Hf$_{2}$Co$_{3}$Al in R-3m by PBEsol (remark: without LO-TO splitting) -> highest zone-center phonon frequency 452 cm-1
SrCuO2 in Cmcm by r2SCAN+U (remark: without LO-TO splitting) -> highest zone-center phonon frequency 573 cm-1; vs experiment: highest zone-centre phonon 580 cm⁻¹ (single crystal, polarized far-infrared reflectivity fit)
U3Fe2NiAl3 in P-62m by MACE-MPA-0 (machine-learned potential) (remark: without LO-TO splitting) -> highest zone-center phonon frequency 381 cm-1
Ir$_{3}$CuAl$_{4}$ in P4/mmm by SevenNet-0 (machine-learned potential) (remark: without LO-TO splitting) -> highest zone-center phonon frequency 389 cm-1
Y$_{2}$GaTe in R-3m by PBEsol (remark: without LO-TO splitting) -> highest zone-center phonon frequency 201 cm-1
CaAg2Ga3 in P6/mmm by PBEsol (remark: without LO-TO splitting) -> highest zone-center phonon frequency 232 cm-1
MgY$_{2}$GeO$_{6}$ in R-3 by r²SCAN (remark: without LO-TO splitting) -> highest zone-center phonon frequency 735 cm-1
LaTiBiO$_{6}$ in P312 by PBEsol (remark: without LO-TO splitting) -> highest zone-center phonon frequency 630 cm-1
Pt$_{2}$SSe$_{3}$ in P-3m1 by BEEF-vdW (remark: doubtful: it relaxed to a cell whose proportions differ from the given one's by over 8%; without LO-TO splitting) -> highest zone-center phonon frequency 301 cm-1
TiPd$_{3}$Si$_{8}$ in Pm-3m by PBEsol (remark: without LO-TO splitting) -> highest zone-center phonon frequency 379 cm-1
GeHfO$_{4}$ in P2$_{1}$/c by PET-OMAD-S+D3(BJ) (machine-learned potential) (remark: without LO-TO splitting) -> highest zone-center phonon frequency 800 cm-1
AlInN$_{2}$ in Pmc2$_{1}$ by PET-OMAD-S (machine-learned potential) (remark: without LO-TO splitting) -> highest zone-center phonon frequency 699 cm-1
pyrite-type ZnO$_{2}$ by PBEsol (remark: without LO-TO splitting) -> highest zone-center phonon frequency 869 cm-1
NaH$_{3}$N$_{3}$C$_{3}$O$_{3}$Cl in R3m, (0001) biaxial strain, ε = -0.75% by r²SCAN (remark: without LO-TO splitting) -> highest zone-center phonon frequency 3291 cm-1
cubic ReO$_{3}$, at 6 GPa by HSE06 (remark: without LO-TO splitting) -> highest zone-center phonon frequency 761 cm-1
Rb$_{2}$PbS$_{2}$ in Ibam by PET-OMAD-S (machine-learned potential) (remark: without LO-TO splitting) -> highest zone-center phonon frequency 243 cm-1